First-principles data

rock-salt NbC (Fm-3m) | GGA-PBEsol | mean coefficient of linear thermal expansion at T = 300 K: 5.603 ppm/°C | Grüneisen coefficient at a temperature of 300 K: 1.930 | heat capacity Cp at 300 K: 37.52 J/(mol K) | absolute entropy at 298.15 K: 35.14 J/(mol K); vs experimental value: linear thermal expansion coefficient 6.84 10⁻⁶/K (face-centred cubic), heat capacity 36.8 J/(mol K) (298 K), standard entropy 8.9 cal/(mol K) (298 K)
galena (lead(II) sulfide) (PbS) | GGA-PBEsol | mean coefficient of linear thermal expansion at T = 300 K: 18.51 ppm/°C | Grüneisen coefficient at a temperature of 300 K: 2.142 | heat capacity Cp at 300 K: 50.02 J/(mol K) | absolute entropy at 298.15 K: 88.54 J/(mol K); vs experimental value: linear thermal expansion coefficient 20 10⁻⁶/K (298 K), Grüneisen parameter 2 (NaCl type), heat capacity 11.82 cal/(mol K) (298 K), standard entropy 91.2 J/(mol K) (298.15 K, evaluated compilation)
RbKH2 (P4/mmm) | GGA-PBEsol (remark: doubtful) | mean coefficient of linear thermal expansion at T = 300 K: 38.58 ppm/°C | Grüneisen coefficient at a temperature of 300 K: 1.177 | heat capacity Cp at 300 K: 80.68 J/(mol K) | absolute entropy at 298.15 K: 115.08 J/(mol K)
BaAlGeH (P3m1) | GGA-PBEsol | mean coefficient of linear thermal expansion at T = 300 K: 12.64 ppm/°C | Grüneisen coefficient at a temperature of 300 K: 1.191 | heat capacity Cp at 300 K: 76.56 J/(mol K) | absolute entropy at 298.15 K: 108.52 J/(mol K)